Q: What does r2SCAN give for Cr$_{2}$VS$_{4}$ in C2/m, monoclinic (remark: With all its spins parallel, the crystal lies 158 meV per spin above this order in r2SCAN, which is far more than in the model. So its spins don't follow the model, and none of these values can be relied on)?
A: The AFM ordering temperature (T$_{N}$) is 189 K, the mean-field ordering temperature is 511 K and the magnon band width is 152 meV.

Task: estimate the DD-RSH-CAM result for 6H-SiC in P6$_{3}$mc, hexagonal.
Answer: calculated bandgap energy 3.19 eV
When it is measured, the band gap is 3.0 eV (6H, UV-Vis-NIR transmission).

Task: estimate the r2SCAN result for P4Sc2TiZr in P2/m, monoclinic.
Answer: product of resistivity and electron mean free path along the least favourable axis 15.5 ×10⁻¹⁶ Ω m²

Q: What does vdW-DF-cx give for GaNbO$_{4}$ in C2/m, monoclinic (remark: doubtful: it includes the strain energy of another functional's geometry)?
A: The formation enthalpy is -2.38 eV per atom.

Task: estimate the r2SCAN+U result for YZn$_{3}$Mn$_{4}$O$_{12}$ in Im$\bar{3}$, cubic.
Answer: formation enthalpy -2.07 eV per atom

Q: What does TM give for SrGaTaO$_{5}$ in C2/c, monoclinic?
A: The atomic volume is 13.7 A^3/atom.

Task: estimate the HISS result for a nanosheet of Sb$_{6}$Se$_{4}$Te$_{5}$ in C2/m, monoclinic (2L).
Answer: calculated minimum vertical band gap 0.552 eV

Task: estimate the r2SCAN+rVV10 result for Rb$_{3}$LaU$_{2}$Se$_{6}$ in C2/m, monoclinic.
Answer: total magnetic moment per atom 0.50 μ_B/atom

Task: estimate the r2SCAN with HSE06 band edges result for nitrogen incorporated on the selenium sublattice in Cu$_{6}$TaNbSe$_{8}$ in F$\bar{4}$3m, cubic (crystallographic site 16e, x/a = 0.12, y/b = 0.12, z/c = 0.12) (remark: further charges may be stable).
Answer: N$_{unpaired}$ (q = 0) 1 and N$_{unpaired}$ (q = -1) 0.00

Q: What does r2SCAN+rVV10 give for K(H$_{2}$SeO$_{3}$)(HSeO$_{3}$) in P2$_{1}$/c, monoclinic?
A: The incompressibility is 22 GPa.

Q: What does r2SCAN+rVV10 give for Cu$_{3}$(SeO$_{3}$)$_{2}$Cl$_{2}$ in C2/m, monoclinic?
A: The rigidity modulus is 15.6 GPa, the E is 40.9 GPa, the Poisson's ratio is 0.31, the mass density is 4.39 g cm⁻³, the K is 24.0 GPa and the universal elastic anisotropy index is 57.

Q: What does r2SCAN with HSE06 band edges give for Au$_{3}$Al deposited on a-HfO$_{2}$ (remark: a learned potential made the glass; doubtful)?
A: The barrier height Φ$_{Bp}$ is 3.77 eV.

Task: estimate the r2SCAN shifted to the HSE06 gap result for Li$_{2}$ScO$_{2}$F in Pmmn, orthorhombic.
Answer: optical absorption edge at 1 μm⁻¹ (direct transitions only) 6.58 eV, calculated absorption onset energy minus bandgap 0.39 eV, optical absorption edge at 10 μm⁻¹ (direct transitions only) 6.86 eV, direct-transition absorption coefficient α(589 nm) 0.00 per μm and ideal PCE at 0.5 μm absorber thickness (direct transitions only) 0.0 %

Q: What does r2SCAN+rVV10 shifted to the HSE06 gap give for RaGdCl$_{5}$ in C2/c, monoclinic?
A: The zero-frequency electronic refractive index is 1.82, the electronic dielectric constant is 3.30, the refractive index n (λ = 589 nm) is 1.84, the Δn (long-wavelength limit) is 0.029, the optical birefringence at 589 nm is 0.030 and the constringence is 50.

Task: estimate the r2SCAN result for Mn$_{2}$Fe in I4/mmm, tetragonal.
Answer: unscreened free-electron (Drude) plasma energy 3.25 eV, minimum unscreened ħω_p over polarizations 0.78 eV, first (lowest) plasmon energy 15.86 eV, solar-weighted absorptance of an optically thick sample 39 %, luminous transmittance T$_{lum}$ for a 10 nm thin film 18 % and spectral width of the indefinite-permittivity range 0.00 eV

Task: estimate the r2SCAN+U result for Rb$_{2}$LiUBr$_{6}$ in Fm$\bar{3}$m, cubic.
Answer: formation enthalpy -1.87 eV per atom

Q: What does r2SCAN with HSE06 band edges give for tin incorporated on the indium sublattice in In$_{2}$AlN$_{3}$ in Cmc2$_{1}$, orthorhombic?
A: The charge-state transition level (+/0) referenced to the VBM is 2.04 eV and the charge-state transition level (+/0) under the CBM is 0.02 eV.

Q: What does HISS give for InGaAsSb in R3m, rhombohedral?
A: The atomic volume is 28.2 A^3/atom.

Q: What does r2SCAN+rVV10 give for BaAg$_{2}$SiTe$_{2}$Se$_{2}$ in C2, monoclinic?
A: The average Bader volume per Ag atom is 22.7 Å³, the average Bader volume per Ba atom is 27.7 Å³, the average Bader volume per Si atom is 11.5 Å³, the average Bader volume per Te atom is 38.2 Å³ and the average Bader volume per Se atom is 33.1 Å³.

Q: What does r2SCAN give for Ca$_{2}$LaMg$_{5}$ in I4/mmm, tetragonal?
A: The 11 component of the elastic stiffness tensor in Voigt notation is 68.2 GPa, the 12 component of the elastic stiffness tensor in Voigt notation is 1.0 GPa, the 13 component of the elastic stiffness tensor in Voigt notation is 24.2 GPa, the 33 component of the elastic stiffness tensor in Voigt notation is 44.3 GPa, the 44 component of the elastic stiffness tensor in Voigt notation is 25.1 GPa and the 66 component of the elastic stiffness tensor in Voigt notation is 7.2 GPa.

Task: estimate the r2SCAN+SOC result for Ag$_{2}$MgGeSe$_{4}$ in I$\bar{4}$, tetragonal (remark: The undoped crystal's own electrons and holes change the coefficient by 10 μV/K or more up to 10¹⁸ per cm³ at 900 K, and the second set's often at heavier doping and lower temperature too. Those values hang on the gap, and on giving electrons and holes the same relaxation time. r2SCAN usually makes a gap too narrow. HSE06 gives these bands a gap of 1.54 eV).
Answer: σ/τ at zero doping and T = 600 K 0.00036 ×10¹⁸ per Ω m s and σ/τ at zero doping and T = 900 K 0.017 ×10¹⁸ per Ω m s

Q: What does r2SCAN give for CdSc$_{2}$InN in P4/mmm, tetragonal?
A: The lowest optical-branch frequency at the BZ center (negative for an imaginary mode) is 70.84 1/cm, the basal-plane resistivity due to electron-phonon scattering at 300 K is 29.20 micro-ohm cm, the phonon-induced electrical resistivity in the c direction at 300 K is 38.93 micro-ohm cm, the electron-phonon coupling parameter is 0.327 and the electron mean free path at 300 K is 6.752 nm.

Q: What does BEEF-vdW give for NaLiTiTeO$_{6}$ in R3, rhombohedral?
A: The atomic volume is 12.5 A^3/atom.

Task: estimate the r2SCAN result for NaPaF6 in Fm-3m.
Answer: hull distance 38 meV per atom, E$_{coh}$ per atom 5.40 eV per atom, mass density 3.64 g cm⁻³ and heat of formation with spin-orbit effects included -3.825 eV per atom

Q: What does HSE06 give for LaFe$_{2}$PaO$_{8}$ in I$\bar{4}$m2, tetragonal?
A: The calculated bandgap energy is 1.78 eV.

Q: What does r2SCAN give for Pd$_{2}$PtZn$_{2}$ in Cmmm, orthorhombic?
A: The V$_{zz}$ at the Pd nucleus is 3.96 ×10²¹ V/m², the magnitude of the Pd quadrupole coupling constant is 63.3 MHz, the highest nuclear quadrupole resonance frequency of palladium is 18.8 MHz, the V$_{zz}$ at the Zn nucleus is -1.17 ×10²¹ V/m² and the electric field gradient asymmetry η at the zinc nucleus is 0.29.

Q: What does r2SCAN with HSE06 band edges give for Ge on B's site in Cd2B2O5 in P-1 (site 2i at 0.33 0.33 0.66)?
A: The photoluminescence linewidth at 300 K for recombination of a valence-band hole with the defect in charge state -1 is 0.68 eV.

Q: What does r2SCAN give for CoNi5Pt2 in C2/m?
A: The calculated band gap with SOC is 0.00 eV.

Task: estimate the r2SCAN result for Ba4SrSn3O12 in Im-3m.
Answer: electric field gradient asymmetry η at the tin nucleus 0.00

Q: What does r2SCAN give for Hf$_{3}$ZrBi$_{2}$P$_{2}$ in P3m1, trigonal?
A: The lowest optical-branch frequency at the BZ center (negative for an imaginary mode) is 68.78 1/cm.

Task: estimate the r2SCAN result for CaIn$_{15}$Sn$_{4}$ in P4/mmm, tetragonal.
Answer: incompressibility 40 GPa

Task: estimate the PBEsol result for Ga$_{5}$As$_{3}$Se$_{3}$ in Pmm2, orthorhombic.
Answer: formation enthalpy -0.42 eV per atom